First-principles data

We ran r²SCAN on V6PtGa5 (Immm) and found that its maximum spin moment within an atomic sphere is 1.63 Bohr magnetons.

When Co1 Ni1 P2 S6 (No. 5) is calculated with r2SCAN+rVV10, the maximum spin moment within an atomic sphere is 2.44 Bohr magnetons.

We ran r²SCAN on F7 Ir1 La1 (No. 14) and found that its maximum spin moment within an atomic sphere is 0.51 Bohr magnetons and its altermagnetic stabilisation energy, min E_other − min E_AM is -2.0 meV per magnetic atom.

We ran r²SCAN on O1 Sc2 Sn2 Ti2 (No. 139) and found that its maximum spin moment within an atomic sphere is 0.71 Bohr magnetons.

When CoCr3Te8 (C2/m) is calculated with r2SCAN+rVV10, the maximum spin moment within an atomic sphere is 3.01 Bohr magnetons.

We ran r2SCAN+rVV10 on KGdSiSe4 (P21) and found that its maximum spin moment within an atomic sphere is 7.00 Bohr magnetons, its average spin splitting in the highest 1 eV of occupied states is 0.009 eV, its splitting between spin-up and spin-down bands averaged over the bottom 1 eV of empty states is 0.005 eV and its altermagnetic stabilisation energy, min E_other − min E_AM is 0.0 meV per magnetic atom.

When Nb1 Sn1 Ti6 (No. 38) is calculated with r²SCAN, the maximum spin moment within an atomic sphere is 0.84 Bohr magnetons.

We ran r²SCAN on Hf3 P4 V1 (No. 156) and found that its maximum spin moment within an atomic sphere is 1.60 Bohr magnetons.

We ran r²SCAN on Eu1 O4 Ru1 (No. 60) and found that its maximum spin moment within an atomic sphere is 6.06 Bohr magnetons and its altermagnetic stabilisation energy, min E_other − min E_AM is -19 meV per magnetic atom.

We ran r2SCAN+U on Cu2 F8 Zr1 (No. 23) and found that its maximum spin moment within an atomic sphere is 0.81 Bohr magnetons and its altermagnetic stabilisation energy, min E_other − min E_AM is -1.0 meV per magnetic atom.

We ran r2SCAN+U on Ag1 Ba1 O5 Pu1 (No. 15) and found that its maximum spin moment within an atomic sphere is 1.16 Bohr magnetons, its average spin splitting in the highest 1 eV of occupied states is 0.022 eV, its splitting between spin-up and spin-down bands averaged over the bottom 1 eV of empty states is 0.023 eV and its altermagnetic stabilisation energy, min E_other − min E_AM is 0.1 meV per magnetic atom.

When Pb2TcF8 (C2/m) is calculated with r²SCAN, the maximum spin moment within an atomic sphere is 1.70 Bohr magnetons.

When K2 Mn1 Te6 Zr2 (No. 12) is calculated with r2SCAN+rVV10, the maximum spin moment within an atomic sphere is 4.44 Bohr magnetons.

When Cr1 Fe1 (No. 67) is calculated with r²SCAN, the maximum spin moment within an atomic sphere is 2.58 Bohr magnetons.

When Ag2CrTi2S6 (C2/m) is calculated with r²SCAN, the maximum spin moment within an atomic sphere is 2.67 Bohr magnetons.

When Al2 Sb1 Y6 (No. 71) is calculated with r²SCAN, the maximum spin moment within an atomic sphere is 0.25 Bohr magnetons.

When Ag1 Br8 Li2 U1 (No. 2) is calculated with r2SCAN+U, the maximum spin moment within an atomic sphere is 1.28 Bohr magnetons.

We ran r2SCAN+U on Fe1 Ge2 Li1 O6 (No. 15) and found that its maximum spin moment within an atomic sphere is 3.98 Bohr magnetons. Measurements on Fe1 Ge2 Li1 O6 (P21/c) find an ordered moment of 4.48 μB (for Fe, at 1.5 K, by neutron diffraction).

We ran r²SCAN on Li1 O4 Ru2 (No. 62) and found that its maximum spin moment within an atomic sphere is 0.43 Bohr magnetons and its altermagnetic stabilisation energy, min E_other − min E_AM is -11 meV per magnetic atom.

We ran r²SCAN on F8 Os1 Rb1 (No. 129) and found that its maximum spin moment within an atomic sphere is 0.47 Bohr magnetons.

When Fe1 In1 O6 Pt1 (No. 102) is calculated with r2SCAN+U, the maximum spin moment within an atomic sphere is 3.90 Bohr magnetons and the altermagnetic stabilisation energy, min E_other − min E_AM is -27 meV per magnetic atom.

We ran r²SCAN on Ca2 Mn1 P2 (No. 72) and found that its maximum spin moment within an atomic sphere is 3.70 Bohr magnetons.

We ran r²SCAN on Mn1 Zr2 (No. 12) and found that its maximum spin moment within an atomic sphere is 3.63 Bohr magnetons.

We ran r2SCAN+U on Ac3Cu2CmO8 (No. 99) and found that its maximum spin moment within an atomic sphere is 6.33 Bohr magnetons.

When Cu1 Mn2 Pd6 (No. 69) is calculated with r²SCAN, the maximum spin moment within an atomic sphere is 4.05 Bohr magnetons.

When Cu1 Gd1 Ge1 (No. 194) is calculated with r²SCAN, the maximum spin moment within an atomic sphere is 7.09 Bohr magnetons and the altermagnetic stabilisation energy, min E_other − min E_AM is -4.8 meV per magnetic atom.

When Al1 Fe1 Ir1 Nb1 (No. 216) is calculated with r²SCAN, the maximum spin moment within an atomic sphere is 2.12 Bohr magnetons.

When Ni1 O4 Sc1 Zn1 (No. 15) is calculated with r2SCAN+U, the maximum spin moment within an atomic sphere is 1.04 Bohr magnetons, the average spin splitting in the highest 1 eV of occupied states is 0.033 eV, the splitting between spin-up and spin-down bands averaged over the bottom 1 eV of empty states is 0.044 eV and the altermagnetic stabilisation energy, min E_other − min E_AM is 0.3 meV per magnetic atom.

We ran r2SCAN+U on Mg1 O2 V1 (No. 227) and found that its maximum spin moment within an atomic sphere is 2.19 Bohr magnetons and its altermagnetic stabilisation energy, min E_other − min E_AM is -3.5 meV per magnetic atom.

We ran r²SCAN on Fe1 Se5 Zn4 (No. 8) and found that its maximum spin moment within an atomic sphere is 3.32 Bohr magnetons.

When Ni1 Rh4 V4 (No. 139) is calculated with r²SCAN, the maximum spin moment within an atomic sphere is 0.67 Bohr magnetons.

When Fe2 Pd1 Rh9 (No. 123) is calculated with r²SCAN, the maximum spin moment within an atomic sphere is 3.37 Bohr magnetons.